Simulation summary

With PBEsol+DMFT, we obtain for TaMo2 [Cmcm] a linear specific heat coefficient γ of 4.080 mJ/(mol K²). With r2SCAN+rVV10, we obtain for KThPt₂Sb₂ [P3̄m1] an energy above hull (E_hull) of 5 meV atom⁻¹, a cohesive energy of 5.13 eV/atom, a DOS at the Fermi level of 0.29 per eV per atom, an unrenormalised electronic heat capacity coefficient of 4.08 mJ/(mol K²), a mass density of 9.14 g/cm^3 and a ΔH_f (incl. SOC) of -0.933 eV/atom. With PBEsol+DMFT, we obtain for FeNiZn₄CdAg [Pmm2] (m/n superlattice, m = 2, n = 2) a linear specific heat coefficient γ of 59.152 mJ/(mol K²). Calculations on the (101) surface of Z phase (NbCrN) (5.5 Å thick) with PBEsol+DMFT yield a linear specific heat coefficient γ of 6.972 mJ/(mol K²). Calculations on Sr₂CuNi₃P₄ [P4̄m2] with PBEsol+DMFT yield a linear specific heat coefficient γ of 15.24 mJ/(mol K²). Experimentally, MgTe (hexagonal, P63mc) has a standard entropy of 74.5 J/(mol K) (298 K). Calculations on rocksalt MgTe (element: Te) with r2SCAN+rVV10, harmonic yield a ratio of upper to lower edge energy of the lowest-energy phonon gap with the r2SCAN meta-GGA (taken as 1 if gapless) of 1.2, a vibrational zero-point energy at the r²SCAN level of 24.6 meV atom⁻¹, a r2SCAN vibrational entropy at 298 K of 78.6 J/(mol K), an average vibrational frequency of Te (r2SCAN) of 90 cm⁻¹, a tellurium mean force constant ⟨F⟩ calculated with r2SCAN of 71 N/m and a r2SCAN rms vibrational amplitude of Te per Cartesian direction at 0 K of 0.0408 Å. With r²SCAN, we obtain for Pd₄Au₃Zn [I4/mmm] an energy above hull (E_hull) of 24 meV atom⁻¹, a cohesive energy of 3.75 eV/atom, a DOS at the Fermi level of 0.51 per eV per atom, an unrenormalised electronic heat capacity coefficient of 9.52 mJ/(mol K²), a mass density of 14.3 g/cm^3 and a ΔH_f (incl. SOC) of -0.239 eV/atom. In experiments on Nb0.75Sb0.25 (alloy, Pm-3n), the heat capacity is 24.45 J/(mol K) (300 K, heat-pulse calorimetry). Calculations on Nb₃Sb [Pm3̄n] with PET-OMAD-S (machine-learned potential) yield a lowest optical-branch frequency at the BZ center (negative for an imaginary mode) of 108.0 cm⁻¹, a mean linear thermal expansivity at 300 K of 8.024 ppm/K, a heat-capacity-weighted average of the mode Grüneisen parameters at 300 K of 1.825, a heat capacity at 300 K under constant pressure of 95.96 J/(mol K) and an entropy at 298.15 K of 131.72 J/(mol K). Calculations on PdAuCuIn [P1̄] with PBEsol+DMFT yield a linear specific heat coefficient γ of 3.416 mJ/(mol K²). With r2SCAN+rVV10, we obtain for NaAm₅Se₈ [I4̄] an energy above hull (E_hull) of 25 meV atom⁻¹, a cohesive energy of 4.37 eV/atom, a DOS at the Fermi level of 0.94 per eV per atom, an unrenormalised electronic heat capacity coefficient of 30.8 mJ/(mol K²), a mass density of 9.15 g/cm^3 and a ΔH_f (incl. SOC) of -1.836 eV/atom. Calculations on WMoRuRh [Pmmm] with r²SCAN yield an energy above hull (E_hull) of 82 meV atom⁻¹, a cohesive energy of 6.39 eV/atom, a DOS at the Fermi level of 0.69 per eV per atom, an unrenormalised electronic heat capacity coefficient of 6.52 mJ/(mol K²), a mass density of 13.76 g/cm^3 and a ΔH_f (incl. SOC) of -0.051 eV/atom. Calculations on Zr2CrIn [P4/mmm] with r²SCAN yield an energy above hull (E_hull) of 185 meV atom⁻¹, a cohesive energy of 4.39 eV/atom, a DOS at the Fermi level of 0.74 per eV per atom, an unrenormalised electronic heat capacity coefficient of 6.96 mJ/(mol K²) and a mass density of 7.31 g/cm^3. Calculations on NbCoNiAl [F4̄3m] with PBEsol+DMFT yield a linear specific heat coefficient γ of 17.268 mJ/(mol K²). Calculations on BaMgZn [P6̄2m] with r²SCAN yield an energy above hull (E_hull) of 42 meV atom⁻¹, a cohesive energy of 1.86 eV/atom, a DOS at the Fermi level of 0.77 per eV per atom, an unrenormalised electronic heat capacity coefficient of 5.46 mJ/(mol K²) and a mass density of 4.06 g/cm^3. With PBEsol+DMFT, we obtain for Sr4NiCo3 [Pmm2] a linear specific heat coefficient γ of 95.92 mJ/(mol K²). With r²SCAN, we obtain for YMgAu₂ [P4/mmm] an energy above hull (E_hull) of 64 meV atom⁻¹, a cohesive energy of 3.92 eV/atom, a DOS at the Fermi level of 0.44 per eV per atom, an unrenormalised electronic heat capacity coefficient of 4.16 mJ/(mol K²), a mass density of 10.33 g/cm^3 and a ΔH_f (incl. SOC) of -0.773 eV/atom. Calculations on glassy Zr₀.₅₁Pb₀.₄₉O₁.₅₁ with r2SCAN+rVV10 (remark: a learned potential made the glass) yield a vibrational entropy (300 K) of 3.10 k_B per atom and a zero-point energy (ZPE) of 55.6 meV atom⁻¹. With r²SCAN, we obtain for Sc₃AgAu₂ [P4/mmm] an energy above hull (E_hull) of 16 meV atom⁻¹, a cohesive energy of 4.30 eV/atom, a DOS at the Fermi level of 0.62 per eV per atom, an unrenormalised electronic heat capacity coefficient of 8.76 mJ/(mol K²), a mass density of 9.02 g/cm^3 and a ΔH_f (incl. SOC) of -0.691 eV/atom. Calculations on Mg₆Pt₅Zn [P2/m] with r²SCAN yield an energy above hull (E_hull) of 25 meV atom⁻¹, a cohesive energy of 4.14 eV/atom, a DOS at the Fermi level of 0.27 per eV per atom, an unrenormalised electronic heat capacity coefficient of 7.7 mJ/(mol K²), a mass density of 10.44 g/cm^3 and a ΔH_f (incl. SOC) of -0.759 eV/atom. Calculations on VSe [P-6m2] with r²SCAN yield an entropy at 298.15 K of 53.78 J/(mol K). Calculations on TaMo [Cmmm] with r²SCAN yield a lowest optical-branch frequency at the BZ center (negative for an imaginary mode) of 176.4 cm⁻¹, a mean linear thermal expansivity at 300 K of 5.563 ppm/K, a heat-capacity-weighted average of the mode Grüneisen parameters at 300 K of 1.648, a heat capacity at 300 K under constant pressure of 48.50 J/(mol K) and an entropy at 298.15 K of 65.22 J/(mol K). Calculations on Sc₄Bi₃Te [Cmmm] with r2SCAN+rVV10 yield a heat capacity at constant volume (50 K) of 80.8 J/(mol K), a heat capacity at constant volume (100 K) of 146.4 J/(mol K), a heat capacity at constant volume (200 K) of 183.2 J/(mol K), a heat capacity at constant volume (298 K) of 192.0 J/(mol K), a heat capacity at constant volume (600 K) of 197.6 J/(mol K) and a heat capacity at constant volume (1000 K) of 199.2 J/(mol K). With r²SCAN, we obtain for TiNbB4 [I-4m2] an energy above hull (E_hull) of 20 meV atom⁻¹, a cohesive energy of 6.91 eV/atom, a DOS at the Fermi level of 0.22 per eV per atom, an unrenormalised electronic heat capacity coefficient of 3.12 mJ/(mol K²) and a mass density of 5.76 g/cm^3. Calculations on ScCo₂ZnGe₂ [P3̄m1] with PBEsol+DMFT yield a linear specific heat coefficient γ of 10.254 mJ/(mol K²). With r²SCAN, we obtain for BaSm₂ZnO₅ [Pnma] a heat capacity at constant volume (50 K) of 43.2 J/(mol K), a heat capacity at constant volume (100 K) of 98.1 J/(mol K), a heat capacity at constant volume (200 K) of 163.8 J/(mol K), a heat capacity at constant volume (298 K) of 190.8 J/(mol K), a heat capacity at constant volume (600 K) of 215.1 J/(mol K) and a heat capacity at constant volume (1000 K) of 220.5 J/(mol K). Experiment gives unstrained Nb3Au (A15, Pm-3n) a Sommerfeld coefficient of 22.84 mJ/(mol K²). Calculations on Nb₃Au [Pm3̄n] (biaxial ε_∥ = -3%, (111) plane) with PBEsol+DMFT yield a linear specific heat coefficient γ of 14.460 mJ/(mol K²). With r2SCAN+rVV10, we obtain for La₄GeS₃ [R3̄m] an energy above hull (E_hull) of 54 meV atom⁻¹, a cohesive energy of 5.86 eV/atom, a DOS at the Fermi level of 0.32 per eV per atom, an unrenormalised electronic heat capacity coefficient of 6.08 mJ/(mol K²) and a mass density of 5.62 g/cm^3. With r²SCAN, we obtain for Ca₄Ni₃C₅ [C2/m] an energy above hull (E_hull) of 0.0 meV atom⁻¹, a cohesive energy of 5.29 eV/atom, a DOS at the Fermi level of 0.20 per eV per atom, an unrenormalised electronic heat capacity coefficient of 5.8 mJ/(mol K²) and a mass density of 3.54 g/cm^3. With PBEsol+DMFT, we obtain for BaV₂SnO₆ [P4/mmm] a linear specific heat coefficient γ of 17.42 mJ/(mol K²). As measured, As2O3 (P21/c) has a standard entropy of 117 J/(mol K) (claudetite, 298.15 K). Calculations on claudetite (As2O3) [P21/c] with r2SCAN+rVV10 yield a S_vib at 50 K of 14.5 J/(mol K), a S_vib at 100 K of 37.0 J/(mol K), a S_vib at 200 K of 78.5 J/(mol K), a S_vib at 298 K of 113.0 J/(mol K), a S_vib at 600 K of 187.0 J/(mol K) and a S_vib at 1000 K of 247.5 J/(mol K). Calculations on ordered In₀.₂₅Ga₀.₇₅As [P4̄3m] with r2SCAN+rVV10 yield a volume V at T = 300 K of 24.01 Å³/atom, a mass density at 300 K of 5.39 g/cm^3, a static-lattice bulk modulus of 70 GPa, a K(T = 0 K) of 69 GPa, a K(T = 300 K) of 68 GPa and a C_p(300 K) of 46.8 J/(mol K). Calculations on La8YIn2 [Immm] with r²SCAN yield an energy above hull (E_hull) of 86 meV atom⁻¹, a cohesive energy of 3.87 eV/atom, a DOS at the Fermi level of 1.12 per eV per atom, an unrenormalised electronic heat capacity coefficient of 29.0 mJ/(mol K²) and a mass density of 6.13 g/cm^3.